Simulation summary

Compound; Space group; Case; Theory; Remark; Result; experimental value
Cr2Si; I4/mmm; -; DFT-r2SCAN; -; net moment 0.0 μB/atom; -
CuZn2Ga8; P4/mmm; -; DFT-r2SCAN; -; states at the Fermi level 0.34 per eV per atom; -
NdCoGe2; Cmcm; -; DFT-r2SCAN; -; "electrons per atom (filled shells, Ge 4p) 2.8; band centre from the Fermi level (filled shells, Ge 4p) -3.14 eV"; -
BiRuO4; C2; -; r2SCAN+rVV10; -; "shear modulus 48 GPa; Young's modulus 122 GPa"; -
TiTlBr6; R-3; -; DFT-PBEsol; -; bulk modulus 19 GPa; -
Sc2CrAl3; P6_3/mmc; -; DFT-r2SCAN; -; "colour CIELAB (L*) 79; colour CIELAB (a*) 0.00; colour CIELAB (b*) 3; colour CIELAB (C*) 3"; -
TaNb15; Cmmm; -; DFT-r2SCAN; -; "states at Fermi level with spin-orbit coupling 1.37 per eV per atom; cohesive energy with spin-orbit coupling 6.43 eV/atom"; -
Rh3Zn2Sb; P-3m1; (11-20)-oriented surface, 6.5 Å thin film; SCAN+rVV10; doubtful: it includes the strain energy of another functional's geometry; surface energy 1.6 J/m2; -
Y6PtAs2Se3; C2/m; -; DFT-r2SCAN; -; "absorption of a small sphere in water (400 to 700 nm) 14 μm²/μm³; absorption of a small sphere in water (700 to 1350 nm) 15 μm²/μm³"; -
amorphous Hf16.67O66.67Si16.67; -; iron interstitial defect; DFT-HSE06; "this method failed its lab check; a learned potential made the glass"; "standard deviation over sites of the transition level above valence band (+3/+2) 0.50 eV; standard deviation over sites of the transition level above valence band (+2/+1) 0.34 eV; standard deviation over sites of the transition level above valence band (+1/0) 0.24 eV"; -
Cs2Ac2PuO6; C2/m; -; r2SCAN+U; -; energy of formation -3.0 eV/atom; -
LaPdZn2; R3m; -; DFT-r2SCAN; -; lowest optical phonon at the zone centre (negative if imaginary) 64.51 cm⁻¹; -
Mg3InO; Pm-3m; -; mBEEF; -; calculated band gap 0.0 eV; -
Mg12PtIn3; P4/mmm; -; DFT-r2SCAN; -; "states at the Fermi level per eV per atom of its element (Pt 5d) 0.16; states at the Fermi level per eV per atom of its element (In 5s) 0.057; states at the Fermi level per eV per atom of its element (In 5p) 0.70"; -
Li4RuIrO6; C2; -; DFT-r2SCAN; -; "energy above hull 17 meV/atom; cohesive energy 4.70 eV/atom; density 6.47 g/cm³; formation energy with spin-orbit coupling -1.644 eV/atom"; -
NbCoRhIr; Pmmm; -; DFT-r2SCAN; -; "mean Bader charge (Nb) 1.49 e; mean Bader charge (Co) 0.11 e; mean Bader charge (Rh) -0.61 e; mean Bader charge (Ir) -0.99 e"; -
LiAlB14; Imma; -; DFT-r2SCAN; -; mean electron mass 0.43 m_e; -
RbReO4; I41/a; -; DFT-r2SCAN; -; elastic constant (C16) -3.5 GPa; -
RbSnGeSiP3; Cmc2_1; -; r2SCAN+rVV10; -; net moment 0.0 μB/atom; -
YGaAl6N8; P-42m; -; DFT-HSE06; -; "calculated widest gap near the Fermi level 3.957 eV; calculated gap between filled and empty levels 3.957 eV"; -
In4AsP3S4; Cm; -; DFT-r2SCAN; -; volume 21 Å³/atom; -
NaCuUTe3; Cmcm; -; r2SCAN+rVV10 shifted to the HSE06 gap; -; "calculated onset above band gap 0.40 eV; onset of direct absorption at 10 per μm 2.07 eV; direct absorption at 589 nm 15 per μm; efficiency of an ideal solar cell 0.5 μm thick by direct absorption 19.3 %"; -
MgCu2-type ZrV2; -; -; PBE0; -; volume 18 Å³/atom; volume 17.15 Å³/atom (diffraction)
C4H2Cl2N4O2; C2/c; fluorine-on-oxygen substitution, 8f (0.02, 0.16, 0.08); r2SCAN+rVV10 with HSE06 band edges; -; "transition level above valence band (+1/0) 0.90 eV; transition level below conduction band (+1/0) 2.60 eV; transition level above valence band (0/-1) 2.18 eV; transition level below conduction band (0/-1) 1.32 eV"; -